- cubic Laves phase Pt2La: vdW-DF-cx net spin moment 0.00 Bohr magnetons per atom
- ThSe2 [Pnma], (011) surface, ending in Se over Se and Th: r2SCAN+rVV10 outward relaxation of surface Se atoms relative to the slab center -0.13 Å
- C12H12CdN4O5S [P-1, No. 2]: r2SCAN+rVV10 me* at 13° from a 4.3 m0, effective mass mn* for electrons 11° away from [110] 11 m0
- HfAg2 [P4/nmm], at 2.5 GPa: r²SCAN softest optical mode frequency at q = 0 (negative if unstable) 66.90 cm⁻¹
- MnTiP [Pnma, No. 62]: r²SCAN K0 165 GPa
- cubic Ti2CuS4: r2SCAN+rVV10 average potential for lithium uptake down to 0.05 V 1.11 V, Li storage capacity down to 0.05 V 746 mAh/g, volume expansion on discharge to 0.05 V vs. Li metal 85 %
- Au3ScY2O6 [C2/m, No. 12]: HSE06 calculated lowest direct bandgap 3.382 eV
- chalcopyrite copper indium selenide, neutral vacancy on the Cu sublattice, Cu-rich: r²SCAN defect formation energy (no ionic relaxation) 0.56 eV, variation of the total magnetic moment 0.0 μ_B
- AlCoIrTi [F-43m, No. 216]: PBEsol (remark: doubtful: the average over energy may be far from the value at the Fermi level itself, and can even change the other way) spin polarization P close to the Fermi level 38.96 %
- Ti2YSr3O9 [P-3m1, No. 164]: r²SCAN net spin moment 0.07 Bohr magnetons per atom
- In2LaGe [P4/mmm, No. 123]: r²SCAN volume 25.3 Å3/atom
- LuRbO2 [R-3m, No. 166], Zr on the Lu site: DD-RSH-CAM (remark: further charges may be stable) charge-state transition level (0/1+) referenced to the VBM 6.11 eV, charge-state transition level (0/1+) under the CBM 0.60 eV
- BP(110) with a Ni(111) overlayer, fit 3: r2SCAN+rVV10 minimum distance across the interface d_min 2.00 Å, interface dipole -0.501 eV
- Pb2Rh3S2 [C2/m, No. 12]: r2SCAN+rVV10 volume 19.5 Å3/atom
- Sn3HfS6Se2 [Pm, No. 6], neutral vacancy on the Se sublattice (site 2 of 2), 24-atom cell: LDA (remark: doubtful) net spin magnetisation per cell 0.165 μ_B, maximum local spin moment 0.022 μ_B
- rocksalt chromium(III) nitride [Fm-3m, No. 225]: PBE+D3 (remark: in the listed cell's axes, as a mean over any domains of the calculated Pmmn structure) second-order elastic constant C11 584 GPa, second-order elastic constant C12 106 GPa, second-order elastic constant C13 106 GPa, second-order elastic constant C33 584 GPa, second-order elastic constant C44 123 GPa, second-order elastic constant C66 123 GPa; vs observed: CrN (Fm-3m): C11 = 540 GPa (film, X-ray diffraction strain analysis of a polycrystalline coating)
- BiInNi2Ti2 [I-42d, No. 122]: r2SCAN shifted to the HSE06 gap ordinary refractive index at 589 nm 4.43, RI at 589 nm (along c) 4.32
- Ga2Ta5C3 [R-3m, No. 166]: r²SCAN density of states at the Fermi energy including spin-orbit interaction 0.20 per eV per atom
- ordered GeTe0.8Se0.2 [I4/mmm, No. 139]: r2SCAN + SOC (remark: The undoped crystal's own electrons and holes change the coefficient by 10 μV/K or more up to 10¹⁸ per cm³ at 300 K, up to 10¹⁹ at 600 K and up to 10²⁰ at 900 K, and the second set's often at heavier doping and lower temperature too. Those values hang on the gap, and on giving electrons and holes the same relaxation time. r2SCAN usually makes a gap too narrow. HSE06 gives these bands a gap of 0.25 eV) undoped Seebeck coefficient at 600 K 100 μV K⁻¹
- Pr2CeRb3S6 [C2/m, No. 12]: r2SCAN+rVV10 shifted to the HSE06 gap zero-frequency electronic refractive index 2.00, electronic contribution to the dielectric constant 4.00, real refractive index (589 nm) 2.05, birefringence Δn at long wavelengths 0.088, birefringence Δn at 589 nm 0.102, Abbe no. 25
- SrGeO3/NaTaO3 on SrTiO3(001): a dielectric-dependent hybrid + SOC (remark: this method failed a lab check: barrier for electrons) CBO (NaTaO3 − SrGeO3) 1.732 eV
- SrTiO3 [Imma], Ti on Sr's site: r2SCAN with HSE06 band edges (remark: further charges may be stable; By its imaginary polar vibration the perfect crystal would distort at 0 K, and these numbers are for the undistorted form) charge-state transition level (1+/2+) referenced to the VBM 2.59 eV
- SrBi2Ta2O9(100) with a HoRh(100) overlayer: r2SCAN+rVV10 (remark: this method failed a lab check: work of separation) separation work 3.17 J/m2
- Ga2AuAgTe4 [I-4, No. 82]: r2SCAN+rVV10 (remark: may be too low, without LO-TO splitting) highest phonon frequency ω_max 214 cm⁻¹
- ordered Sr0.5Ca0.5Ni [Amm2, No. 38]: r²SCAN Sr-site Vzz 3.89 ×10²¹ V/m², asymmetry parameter of the electric field gradient at Sr 0.89, Sr NQCC (absolute value) 28.7 MHz, highest zero-field quadrupole resonance frequency of the Sr nuclei 4.47 MHz, Ca-site Vzz -2.25 ×10²¹ V/m², asymmetry parameter of the electric field gradient at Ca 0.03
- potassium manganese(II) phosphate [P-1, No. 2]: r2SCAN+U me* at 25° from a 0.52 m0, effective mass mn* for electrons 14° away from [1−1−1] 0.54 m0, effective mass mn* for electrons 19° away from [1−11] 0.56 m0
- Al2CuMo5 [P-4m2, No. 115]: LDA average DOS within approximately ±0.4 eV of the Fermi level 0.623 states/eV per atom
- Fm-3m HoN(100) on P42/mnm MnF2(110): r2SCAN+rVV10 separation work 0.695 J/m2, minimum distance across the interface d_min 2.34 Å, interface dipole -0.0536 eV
- a-Al2O3 covered by crystalline Ti3WN4: r²SCAN (remark: a learned potential made the glass; this method failed its lab check) effective gate work function φm,eff 3.446 eV
- MoFeTe2 [P3m1, No. 156]: HSE06 calculated minimum direct energy gap 0.68 eV
- MoZnN2 [P6_3/mmc, No. 194], at 300 K: r²SCAN wavenumber below which modes carry 50% of the heat in a polycrystal with 100 nm grains 182 cm⁻¹, wavenumber below which modes carry 90% of the heat in a polycrystal with 100 nm grains 304 cm⁻¹
- FeCa2Ge2 [C2/m, No. 12]: r²SCAN Fe-site Vzz 1.73 ×10²¹ V/m², asymmetry parameter of the electric field gradient at Fe 0.84